DFT results

crystal  space group  case  theory  remark  result  experiment
Mg3Hg2ZnS6  P3m1  on the lattice of Cd3Hg2ZnS6  r2SCAN  -  calculated E_g^dir 0.933 eV  -
F6 K1 Pt1 Tl1  P-31c, #163  -  r2SCAN shifted to the HSE06 gap  -  threshold energy for direct absorption of 1 per micrometer 4.32 eV; calculated onset–gap separation (E_onset − E_gap) 0.16 eV; threshold energy for direct absorption of 10 per micrometer 4.52 eV; optical absorption coefficient for vertical transitions at a wavelength of 589 nm 0.00 per μm; limiting efficiency of a 0.5-micrometre-thick solar cell based on the direct absorption spectrum 0.0 %  -
CsB4H  I4/mmm  -  r2SCAN+rVV10  -  density ρ 3.68 g/cm^3; ΔE vs. competing phases 68 meV atom⁻¹; cohesive energy per atom 4.90 eV per atom  -
O9 P2 Sr2 V1  Cc, #9  -  r2SCAN+U  -  density ρ 4.25 g/cm^3; ΔE vs. competing phases -20 meV atom⁻¹  -
PX-phase PbTiO3  -  -  r2SCAN  -  density ρ 6.84 g/cm^3; ΔE vs. competing phases 5 meV atom⁻¹; cohesive energy per atom 5.74 eV per atom  PbTiO3 (P4mm): density = 7.9 g/cm³ (single crystal)
Ba1 O8 Pd1 Rb2 V2  P-1, #2  -  the Bethe-Salpeter equation (on r2SCAN's bands)  -  S_1 exciton binding energy (BSE) 1.847 eV; energy of the first bright exciton relative to the lowest singlet exciton 1181 meV; E(first non-dark singlet) − E(S_1) 1082 meV; total oscillator strength f_tot of the first bright exciton 0.35 per nm³; f_osc (first bright exciton, optimal polarization) 1.1 per nm³; singlet–triplet energy gap ΔE_ST 435.1 meV  -
orthorhombic Ca2Sn(100) covered by rhombohedral KPrTe2(10-14)  -  -  r2SCAN+rVV10  -  ideal work of separation 0.80 J/m2; d_min (film–substrate) 2.97 Å; interface dipole 0.62 eV  -
CsCl-type SrTe  Pm-3m  at 3 GPa  HSE06  -  calculated E_g^dir 0.944 eV; harmonic average of the effective mass of holes over crystal directions 0.246 mₑ; optical transition energy (median) 5.364 eV  SrTe (Fm-3m) at ambient pressure: smallest direct gap = 3.6 eV (optical spectroscopy)
Nb6CuAsP  P-6  -  MACE-MPA-0 (machine-learned potential)  -  highest zone-center phonon frequency of the computed cell 278.6 cm-1  -
C1 Nb4 Te5  C2/m, #12  -  r2SCAN  -  DOS at the Fermi level 0.30 per eV per atom  -
As1 Ge1 La2 Pd2  P-6m2, #187  -  r2SCAN  -  bulk elastic modulus 95 GPa  -
Ge1 Ni2 Pt5  Pbam, #55  -  r2SCAN  -  net spin moment 0.00 Bohr magnetons per atom  -
Ag2 La3 Rh1  Cmmm, #65  -  r2SCAN  -  mean interband ε″ (800–2500 nm) 28  -
Ba1 F6 Ge1  R-3m, #166  -  r2SCAN  -  Pugh's ductility index (B/G) 2.17; P-wave velocity V_P 4.46 km s⁻¹; v_t 2.38 km s⁻¹; mean sound speed 2.66 km s⁻¹; Debye characteristic temperature 330 K; minimum lattice thermal conductivity 0.89 W/m-K  -
Ag9 Ge2 I1 O8  C2/m, #12  -  r2SCAN  -  total DOS at the Fermi energy calculated with SOC 0.04 per eV per atom  -
Mg4Se3S  Pmn21  -  r2SCAN+rVV10 and r2SCAN  -  Fröhlich polaron constant α of conduction electrons 0.754; electron polaron binding energy 34 meV; conduction-band polaron mass 0.26 mₑ; hole Fröhlich coupling constant 1.84; polaron binding energy E_p (holes) 86 meV; h⁺ polaron eff. mass 2.1 mₑ  -
Ag2 Au4 Ba3  C2/m, #12  -  r2SCAN  -  V_zz at the Ag nucleus 10.9 ×10²¹ V/m²; silver electric field gradient (EFG) asymmetry parameter 0.01  -
Se1 Sn6 Te5  C2/m, #12  -  HSE06  -  calculated bandgap energy 0.00 eV  -
Ca3Ga2N4  C2/m  at 600 K  r2SCAN  -  a-axis lattice thermal conductivity of a single 100 nm grain 3.0 W/m-K; single-grain lattice thermal conductivity κ_l (b axis, 100 nm grain) 4.6 W/m-K; phonon thermal conductivity in the c direction inside one 100 nm grain 2.9 W/m-K  -
Ga1 La2 Ni16  R3m, #160  -  r2SCAN  -  calculated bandgap energy 0.00 eV  -
Ba1 Ge3 Pd2  Cmcm, #63  -  r2SCAN  -  NN Ge–Ge separation 2.47 Å; shortest Pd–Ge bond length 2.47 Å; shortest Ba–Ge bond length 3.40 Å  -
Ir1 Mn2 Ru1 Si2 Ti2  P-4m2, #115  -  r2SCAN  -  saturation magnetisation μ_0M_s 0.11 T; spin polarization at the Fermi level -86 %  -
ordered Hf0.5Zr0.5O2  Pc, #7  (Al(Zr) + Sc(Hf)) complex, alloy in an ordered configuration  HSE06  Al_Zr–Sc_Hf(+2) can rearrange into a lower defect; the host may rearrange around Al_Zr–Sc_Hf(+2); the host may rearrange around Al_Zr–Sc_Hf(0); Al_Zr–Sc_Hf can rearrange into a lower defect  (2+/0) charge transition level above the VBM 0.44 eV; (2+/0) charge transition level below the CBM 5.14 eV  -
Rb2TlCl3  Immm  -  r2SCAN+rVV10  -  shear modulus of elasticity 8.1 GPa; modulus of elasticity in tension 21.5 GPa; Poisson's coefficient ν 0.33; density ρ 3.92 g/cm^3; modulus of hydrostatic compression 20.6 GPa; universal anisotropy index A^U 5.3  -